{"formula": "2H-Si0.5Ge0.5 (11-20) surface", "case": "7.9 Å film, hydrogen-capped", "xc": "PBE", "computed band-gap energy [eV]": 1.70, "experimental value": "Si0.5Ge0.5 (alloy, amorphous): optical gap 1.43 eV (film, hydrogenated a-Si,Ge:H, about 50 at.% Ge, magnetron sputtered, Tauc plot)"}
{"formula": "cesium thioantimonate(V) (Cs3SbS4)", "sg": "R3m", "xc": "r²SCAN+rVV10", "computed band-gap energy [eV]": 2.60}
{"formula": "CdIn2Se4", "sg": "P-42m", "xc": "HSE06", "computed band-gap energy [eV]": 1.78, "experimental value": "band gap 1.55 eV (α, indirect, photoconductivity)"}
{"formula": "ordered TlGa0.5Al0.5Te2", "sg": "I-42m", "xc": "HSE06", "computed band-gap energy [eV]": 1.06}
{"formula": "antifluorite dimagnesium germanide", "xc": "r2SCAN", "computed band-gap energy [eV]": 0.43, "experimental value": "band gap 0.54 eV (antifluorite, 298 K, indirect)"}
{"formula": "ordered Sn0.5Ge0.5S0.25Se0.25Te0.5", "sg": "Pm", "case": "4 + 4 superlattice", "xc": "rev-vdW-DF2", "computed band-gap energy [eV]": 0.29}
{"formula": "CsYS2", "sg": "R-3m", "xc": "GW (G₀W₀@r²SCAN)", "computed band-gap energy [eV]": 3.84}
{"formula": "Au4I3Cl", "sg": "Cmm2", "xc": "HSE06", "computed band-gap energy [eV]": 2.12}
{"formula": "Na2LaBiS4", "sg": "I-4m2", "xc": "r²SCAN+rVV10", "computed band-gap energy [eV]": 1.22}
{"formula": "wurtzite CdSe", "sg": "P63mc", "xc": "HSEsol", "computed band-gap energy [eV]": 1.48, "experimental value": "band gap 1.74 eV (300 K)"}
{"formula": "cadmium(II) telluride (CdTe)", "case": "at 4 GPa", "xc": "PBEsol0", "computed band-gap energy [eV]": 2.33, "experimental value": "CdTe (F-43m) at ambient pressure: band gap 1.44 eV (298 K)"}
{"formula": "Ca4AuHg3", "sg": "P4/mmm", "xc": "r2SCAN", "computed band-gap energy [eV]": 0.00}
{"formula": "rock-salt BaS", "sg": "Fm-3m", "case": "-0.75% biaxial strain in the (111) plane", "xc": "PBE0", "computed band-gap energy [eV]": 3.87, "experimental value": "unstrained BaS (NaCl structure, Fm-3m): band gap 3.81 eV (2 K, indirect, X-Gamma)"}
{"formula": "SnWS4", "case": "2D sheet", "xc": "PBE", "computed band-gap energy [eV]": 0.00}
{"formula": "Na2TlAs", "sg": "Fm-3m", "xc": "HSE06", "computed band-gap energy [eV]": 0.44}
{"formula": "Cs2Po", "sg": "P42/mnm", "xc": "HSE06", "computed band-gap energy [eV]": 1.71}
{"formula": "CaBe2N2", "sg": "P-3m1", "xc": "HSE06", "computed band-gap energy [eV]": 3.09}
{"formula": "HfTa2C3 (001) surface", "sg": "Immm", "case": "4.8 Å film", "xc": "r2SCAN", "computed band-gap energy [eV]": 0.00}
{"formula": "BaThCl6", "sg": "P-6", "xc": "HSE06", "computed band-gap energy [eV]": 5.35}
{"formula": "caesium iodide (CsI)", "sg": "Fm-3m", "xc": "GW (G₀W₀@PBE)", "computed band-gap energy [eV]": 6.23, "experimental value": "CsI (Pm-3m): band gap 6.2 eV"}
{"formula": "gallium sesquitelluride (Ga2Te3)", "sg": "Imm2", "xc": "HSE06", "computed band-gap energy [eV]": 0.94, "experimental value": "Ga2Te3 (F-43m): band gap 1.1 eV (298 K)"}
{"formula": "TlYS2", "sg": "R-3m", "xc": "HSE06@PBE", "computed band-gap energy [eV]": 2.13}
{"formula": "ordered AlP0.5As0.5", "sg": "P3m1", "case": "+2.4% biaxial strain in the (11-20) plane, other dimensions held", "xc": "HSE06", "computed band-gap energy [eV]": 2.24}
{"formula": "Ca3InP3", "sg": "Pnma", "xc": "HSEsol", "computed band-gap energy [eV]": 1.58}